DFT results

At the r2SCAN meta-GGA level, S in place of Si at the interface of NiSi2(110) on Si(110) (1.59×10¹⁴ per cm²) (remark: an idealized interface; this method failed its lab check) shows an energy change on moving the impurity from the main interface site to the Si site in the first atomic layer of NiSi$_{2}$ of 0.22 eV and an E$_{rel}$ (Si site, NiSi$_{2}$ interior, main interface site = 0) of 1.13 eV.

At the HSE06 hybrid DFT level, the Mg$_\text{Hf}$–Sc$_\text{Hf}$ center in HfO$_{2}$ (hafnium oxide) (Pca2$_{1}$) shows a metastable ε(−/2−) − E$_{v}$ of 1.94 eV, a metastable E$_{c}$ − ε(−/2−) of 4.14 eV, a metastable ε(2−/3−) − E$_{v}$ of 1.44 eV and a metastable E$_{c}$ − ε(2−/3−) of 4.65 eV.

At the DFT-LDA level, SmPO$_{4}$ (P2$_{1}$/c) shows a volume of 11.4 Å^3/atom. When it is measured, the volume is 11.85 Å³/atom (diffraction).

According to r2SCAN meta-GGA, Zn$_{4}$OF$_{6}$ (P4$_{2}$/nmc) (remark: has imaginary modes) has a wavenumber of the most imaginary phonon mode of -75 cm⁻¹, a frequency of the highest phonon mode of 611 cm⁻¹ and a frequency of the highest longitudinal optical (LO) mode at the Γ point of 611 cm⁻¹.

According to PBEsol+SOC, Li$_{4}$PoTe (P4/mmm) has a volume of 23.6 Å^3/atom.

At the r²SCAN+rVV10 level, CoNb$_{3}$Te$_{8}$ (cobalt niobium telluride) (P$\bar{6}$m2) shows a bandgap calculated with spin–orbit coupling (SOC) of 0.00 eV.

At the r²SCAN+U level, CaCrF$_{5}$ (calcium chromium fluoride) (P2$_{1}$2$_{1}$2$_{1}$) shows a depth of the other spin channel's band edge below the valence band maximum of 2.08 eV and a spin splitting between the conduction band edges of 1.10 eV.

According to r2SCAN meta-GGA, ordered AlP$_{0.5}$Sb$_{0.5}$ (R3m) (+2.4% (0001) biaxial strain, out-of-plane dimension fixed) has a calculated smallest direct gap of 0.689 eV.

According to r²SCAN+rVV10, Tl$_{2}$YGaBr$_{6}$ (thallium yttrium gallium bromide) (R3) has a formation energy relative to the convex hull of 82 meV atom⁻¹, an E$_{coh}$ of 3.41 eV atom⁻¹, a volumetric mass density of 5.04 g cm⁻³ and an energy of formation including the spin-orbit interaction of -1.279 eV atom⁻¹.

At the r²SCAN+U shifted to the HSE06 gap level, NaVMo2O8 (C2/m) shows a calculated optical absorption onset relative to E$_{g}$ of 0.35 eV, an energy at which direct absorption first reaches 10 per micrometre of 3.86 eV, an α$_{direct}$ at λ = 589 nm of 0.00 per μm and a limiting efficiency of a 0.5-micrometre-thick solar cell based on the direct absorption spectrum of 8.0 %.

According to HSE06 hybrid DFT, Ag$_{3}$CoCl$_{2}$F$_{6}$ (P$\bar{1}$) has a calculated minimum direct band gap of 1.24 eV.

At the DD-RSH-CAM level, F vacancy in RhF3 (R-3c) shows an ε(+/0) − E$_{v}$ of 2.20 eV, an E$_{c}$ − ε(+/0) of 2.81 eV, an ε(0/−) − E$_{v}$ of 3.66 eV and an E$_{c}$ − ε(0/−) of 1.36 eV.

At the HSE06 hybrid DFT level, ZrPtGe2 (P4/nmm) shows a formation energy of -0.73 eV atom⁻¹.

At the r²SCAN+rVV10 level, KFe$_{4}$HC$_{13}$O$_{13}$ (Cc) shows a magnitude of e²qQ/h at the H site of 0.049 MHz and a highest-frequency H NQR line of 0.046 MHz.

According to r²SCAN with HSE06 band edges, Si on Al's site in TlAlGeS3 (P21/m) (in the growth that favours it most) has a ΔE$_{f}$(q = +1) with the Fermi energy at the VBM of 0.81 eV, a ΔE$_{f}$(q = 0) with the Fermi energy at the VBM of 1.69 eV and a ΔE$_{f}$(q = -1) with the Fermi energy at the VBM of 2.58 eV.

At the r²SCAN+U level, Sr$_{2}$Co$_{3}$O$_{8}$ (strontium cobalt oxide) (P$\bar{1}$) shows a hole mass along an axis tilted 5° from [011] of 2.2 m₀, a hole mass along an axis tilted 4° from [01$\bar{1}$] of 4.4 m₀ and an effective hole mass along a direction tilted 5° from the normal to the b–c plane of 7.3 m₀.